First-principles data

| Crystal | Symmetry | Case | Theory | Remark | Result | measured |
|---|---|---|---|---|---|---|
| monoclinic ordered K0.5Na0.5InBr2 | P2/m | - | PET-OMAD-S (machine-learned potential) | - | G_VRH 8.10 GPa; polycrystalline Young's modulus (Hill) 21.18 GPa; maximum zone-centre phonon frequency ω_max of the modelled cell 140.2 cm⁻¹; ν_H 0.307; polycrystalline longitudinal elastic wave velocity v_l 2.744 km/s; isotropic aggregate V_S 1.447 km/s | - |
| tetragonal ordered CdSi0.5Ge0.5P2 | I-4 | - | GGA-PBEsol | - | ΔH_f -0.16 eV atom⁻¹ | - |
| monoclinic C14H10Br2 | P2_1/c | under 1 GPa | rVV10 | doubtful | electron band mass 2.49 m_e | - |
| tetragonal strontium tetrafluoroborate | P-4n2 | - | G0W0 from r²SCAN (with r²SCAN's spin-orbit coupling added) | - | theoretical minimum direct band gap (G0W0+SOC) 13.74 eV; theoretical energy difference between the lowest direct and fundamental quasiparticle gaps (G₀W₀ including spin–orbit coupling) 0.06 eV | - |
| PtCoO2 (0001)/MgIn2S4 (100) interface | - | - | r²SCAN+rVV10 | - | shortest interatomic distance across the interface 2.24 Å; interface dipole potential step ΔV -0.65 eV | - |
| orthorhombic yttrium monoaluminate | Pmc2_1 | - | r²SCAN | - | max. thickness-shear k² 15.8 %; maximum clamped-film piezoelectric constant e_31,f 2.14 C/m2; energy-harvesting figure of merit FOM_max 27.4 GPa | - |
| monoclinic barium thiocyanate | C2/c | - | HSE | - | mean atomic volume 22.5 Å³ per atom | volume 21.29 Å³/atom (diffraction) |
| monoclinic BaLaAlS4 | P2_1/m | - | r²SCAN and r²SCAN+rVV10 | has imaginary modes | high-frequency relative permittivity 5.08; refractive index 2.25; birefringence 0.076; reflectance R (hν < E_g) 0.148; electronic polarizability α_e 24.7 Å³ per formula unit; highest polar longitudinal optical phonon frequency 513 cm⁻¹ | - |